DFT results

Task: estimate the r²SCAN+U result for Co2Cs2O5 (Cmc21, no. 36).
Answer: average volume per atom 19.6 Å³/atom

Q: What does DFT (r2SCAN) give for Al2Au2Th (P4/nmm, no. 129)?
A: The average volume per atom is 20.1 Å³/atom.

Q: What does DFT (r2SCAN) give for Ir4LuB4 (P42/nmc, no. 137)?
A: The average volume per atom is 11.8 Å³/atom.

Q: What does DFT (r2SCAN) give for NiFeUSi2 (P4/nmm, no. 129)?
A: The average volume per atom is 14.7 Å³/atom.

Q: What does DFT (r2SCAN) give for MgBaB2O5 (C2, no. 5)?
A: The average volume per atom is 13.1 Å³/atom.

Q: What does PET-OMat-S (machine-learned potential) give for hcp Pb (P63/mmc)?
A: The average volume per atom is 32.4 Å³/atom.
In experiments on it, the volume is 29.31 Å³/atom (diffraction).

Q: What does DFT (r2SCAN) give for Ga3Ge4P3 (Imm2, no. 44)?
A: The average volume per atom is 21.3 Å³/atom.

Q: What does r²SCAN+rVV10 give for Nb3Ba4NaS12 (P1, no. 1)?
A: The average volume per atom is 30.0 Å³/atom.

Task: estimate the DFT (r2SCAN) result for OsReTaSi (F-43m, no. 216).
Answer: average volume per atom 14.5 Å³/atom

Q: What does DFT (r2SCAN) give for BeThGe (P63/mmc, no. 194)?
A: The average volume per atom is 19.6 Å³/atom.

Task: estimate the SevenNet-0 (machine-learned potential) result for rock-salt CaSe (Fm-3m).
Answer: average volume per atom 26.5 Å³/atom

Q: What does DFT (r2SCAN) give for PbBe2Au2 (I4/mmm, no. 139)?
A: The average volume per atom is 17.2 Å³/atom.